Calculated properties

crystal	space group	case	method	remark	ΔHf [eV atom⁻¹]	experiment
YV4Cu3O12	Im-3	-	DFT (LDA)	doubtful: it includes the strain energy of another functional's geometry	-2.43	-
rhombohedral F₃Ga	-	-	hybrid DFT (HSE06)	-	-2.79	formation enthalpy = -1163 kJ/mol (298 K)
LiCaAlF6	P-31c	-	optB86b-vdW	-	-3.73	-
ordered Ta₀.₇₅Nb₀.₂₅Al	Pm	-	hybrid DFT (HSE06)	-	-0.28	-
MAX-phase InNZr₂	-	-	DFT (r2SCAN)	-	-1.22	-
FeSiO3	Pbca	-	HSEsol	-	-2.43	formation enthalpy = -1194.4 kJ/mol (ferrosilite, 298.15 K)
CaO₃Zr	R3c	-	DFT-PBEsol	-	-3.41	CaO3Zr (Pnma): formation enthalpy = -1767 kJ/mol, or -3.662 eV/atom (298 K, Kubaschewski's thermochemical tables)
HfN₄NbZr₂	Pmm2	-	DFT (r2SCAN)	-	-1.71	-
CNbScSn	P-3m1	-	DFT (r2SCAN)	-	-0.63	-
C₃H₈ClNO₂	P2₁/c	-	r2SCAN+rVV10	-	-0.55	-
Pt2AgSn	P4/mmm	-	DFT (r2SCAN)	-	-0.25	-
Al₆CuNiPt₂	P3m1	-	optB88-vdW	doubtful: it includes the strain energy of another functional's geometry	-0.72	-
Nb₅Pd	Cmmm	-	DFT (r2SCAN)	-	-0.10	-
Rh₃Th	Pm-3m	-	HSE06+D3	-	-0.94	formation enthalpy = -241 kJ/mol (high-temperature direct synthesis calorimetry)
CoRh6Ni	I4/mmm	-	DFT (r2SCAN)	doubtful	0.04	-
YHf2P3	Immm	-	DFT (r2SCAN)	-	-1.52	-
Fe₄Pd₂PtRh₂	C2/m	-	DFT (r2SCAN)	-	-0.14	-
Cu₉GeHg₂	P4/mmm	-	MACE-MPA-0 (machine-learned potential)	-	0.09	-
GeLi₂Lu₂Pd₂Si	R3m	superlattice, 2/2 stacking	DFT (r2SCAN)	-	-0.75	-
Al₆Ba₆O₁₈SrYb₂	Pnnm	-	DFT (r2SCAN)	-	-3.19	-
PrRhIn4	Pmma	-	r2SCAN+rVV10	-	-0.58	-
Ga₂In₂SSe₅	P-3m1	-	rev-vdW-DF2	-	-0.46	-
CrLaO₄	I4₁/a	-	vdW-DF2	doubtful: it includes the strain energy of another functional's geometry	-2.91	-
La6RhSn2	P-62m	-	PET-OMat-S (machine-learned potential)	doubtful: it relaxed to a cell whose proportions differ from the given one's by over 8%	-0.60	-